SevenNet-l3i5 (machine-learned potential) run on ytterbium selenide YbSe (Pm-3m) finished: volume per atom = 23.0 Å^3/atom [experiment: YbSe (Fm-3m): volume 22.67 Å³/atom (diffraction)]
r2SCAN+rVV10 run on Cs₂ZnAt₄ (P2₁/m) finished: volume per atom = 48.2 Å^3/atom
PET-MAD-S 1.6 (machine-learned potential) run on intermetallic Y₂Pt (Pnma) finished: volume per atom = 24.9 Å^3/atom
rVV10 run on BiTeBr (P2₁/m) (remark: doubtful: it relaxed to a cell whose proportions differ from the given one's by over 8%) finished: volume per atom = 36.6 Å^3/atom
DFT (r2SCAN) run on KBa₄B₃N₆ (Im-3m) finished: volume per atom = 18.6 Å^3/atom
DFT (r2SCAN) run on In2B3P2Sb3 (R3m) finished: volume per atom = 21.4 Å^3/atom
r2SCAN+rVV10 run on SbB2O3F3 (P1) finished: volume per atom = 11.8 Å^3/atom
DFT (r2SCAN) run on CoRhSi (Pnma), chemically disordered alloy finished: volume per atom = 12.1 Å^3/atom
DFT (r2SCAN) run on lithium niobium telluride Li₃NbTe₄ (P-43m) finished: volume per atom = 36.5 Å^3/atom
DFT (r2SCAN) run on Hf3Zr3GaBi2 (P-62m) finished: volume per atom = 22.3 Å^3/atom
DFT (r2SCAN) run on Zr4CuO2 (Cmcm) finished: volume per atom = 15.2 Å^3/atom
r2SCAN+rVV10 run on sodium uranium selenide Na₇USe₆ (R3) finished: volume per atom = 26.8 Å^3/atom
DFT (r2SCAN) run on CuGa₃P₂Se₂ (C2) finished: volume per atom = 21.1 Å^3/atom
DFT (r2SCAN) run on copper indium bromide CuInBr₄ (I-4) finished: volume per atom = 31.7 Å^3/atom
EAM (force field) run on intermetallic Co₂Pd₂Ni₃ (C2/m) finished: volume per atom = 12.3 Å^3/atom
DFT (r2SCAN) run on Ba3Mo2O6N2 (R-3m) finished: volume per atom = 17.1 Å^3/atom
r2SCAN+rVV10 run on lithium strontium calcium antimonide Li₂SrCaSb₂ (P-3m1) finished: volume per atom = 25.9 Å^3/atom
rSCAN run on HgTe (F-43m) finished: volume per atom = 35.7 Å^3/atom [experiment: volume 34.01 Å³/atom (diffraction)]
DFT (r2SCAN) run on rubidium copper tantalum selenide RbCu₂TaSe₄ (Ama2) finished: volume per atom = 27.0 Å^3/atom [experiment: volume 26.66 Å³/atom (diffraction)]
DFT (PBEsol) run on intermetallic Mg₆Y₃ScCo₄ (Cm) finished: volume per atom = 20.4 Å^3/atom
hybrid DFT (HSE06) run on tungsten oxide WO₃ (P31m) finished: volume per atom = 15.1 Å^3/atom [experiment: WO3 (P21/c): volume 13.22 Å³/atom (diffraction)]
hybrid DFT (HSE06) run on CaEuB₁₂O₈N₈ (C2) finished: volume per atom = 10.4 Å^3/atom
SOGGA run on intermetallic YZrAl₄ (F-43m) finished: volume per atom = 18.4 Å^3/atom
AM05 run on bismuth tantalum oxide BiTaO₄ (I4₁/a) finished: volume per atom = 13.3 Å^3/atom [experiment: BiTaO4 (Pnna): volume 13.72 Å³/atom (diffraction)]